DFT results

Within r²SCAN with HSE06's shift, amorphous Si0.29C0.14N0.27H0.3 (2.212 g/cm3) (remark: a learned potential made the glass; this method failed a lab check: refractive index) is found to have a RI at 633 nm of 2.044.
Within HSE06, C on Al's site next to Ca on Al's site in alpha-Al2O3 (R-3c) (remark: the host may rearrange around C_Al(-2)) is found to have a binding energy of the complex (energy released on pairing) for (C_Al–Ca_Al)′′′ from C_Al′′ + Ca_Al′ of 0.14 eV.
Within r2SCAN, As on Ge's site next to Si on Ge's site in rutile GeO2 (P42/mnm) is found to have a binding energy of the complex (energy released on pairing) for (As_Ge–Si_Ge)• from As_Ge• + Si_Ge× of 0.02 eV and a binding energy of the complex (energy released on pairing) for (As_Ge–Si_Ge)′ from As_Ge′ + Si_Ge× of 0.22 eV.
Within r2SCAN, Mg2Rh5SiB2 (P4/mbm) is found to have an elastic shear modulus of 107 GPa, a Young's modulus of 276 GPa, a Poisson's ratio σ of 0.29, a mass density of 8.23 g cm⁻³, a hydrostatic bulk modulus of 218 GPa and a universal anisotropy of 0.18.
Within r2SCAN, the cadmium tin fluoride CdSnF6 (R-3, rhombohedral) is found to have a main component Vzz of the EFG tensor at Cd of -1.85 ×10²¹ V/m², an asymmetry parameter of the electric field gradient at Cd of 0.00, a main component Vzz of the EFG tensor at Sn of -1.27 ×10²¹ V/m², an asymmetry parameter of the electric field gradient at Sn of 0.00, a main component Vzz of the EFG tensor at F of 13.0 ×10²¹ V/m² and an asymmetry parameter of the electric field gradient at F of 0.22.
Pt2Cu3Zn8 (C2/m) was studied in r2SCAN, where its Bader volume averaged over Pt sites equals 21.4 Å3, its Bader volume averaged over Cu sites equals 13.1 Å3 and its Bader volume averaged over Zn sites equals 13.7 Å3.
Rb3YbV2O8 (P-3m1) was studied in r2SCAN, where its per-atom electron population of the occupied V(3d) states equals 3.0, its occupied V 3d band center relative to the valence band maximum equals -3.09 eV, its per-atom electron population of the occupied O(2p) states equals 4.9 and its occupied O 2p band center relative to the valence band maximum equals -2.02 eV.
ordered Ga0.25In0.75As (P2/m, monoclinic) (P = 6 GPa) was studied in HSEsol, where its calculated E_gap equals 0.00 eV. When Ga0.25In0.75As (alloy, F-43m) at ambient pressure is measured, the band gap is 0.57 eV (13 K, photoluminescence).
Pb2 S3 Te1 Zn2 (P3m1, trigonal) was studied in PBEsol, where its calculated minimum direct band gap equals 0.877 eV.
B2 Ni3 O8 Pt1 (C2/m, monoclinic) was studied in HSE06, where its calculated lowest direct bandgap equals 3.68 eV and its calculated energy gap including spin-orbit interaction equals 3.62 eV.
the Ta-Mo-Ru-Pt compound TaMoRuPt (Pmmm, orthorhombic) was studied in HSE06, where its density of electronic states g(E) within roughly 0.2 eV on either side of the Fermi level equals 0.524 states/eV per atom and its mean Fermi velocity ⟨vF⟩ equals 7.607 10⁵ m/s.
Within r²SCAN+rVV10 with HSE06 band edges, a tin atom occupying a tungsten lattice site in 2H-tungsten diselenide is found to have a N_unpaired (q = +1) of 1, a N_unpaired (q = -1) of 1 and a N_unpaired (q = -2) of 0.00.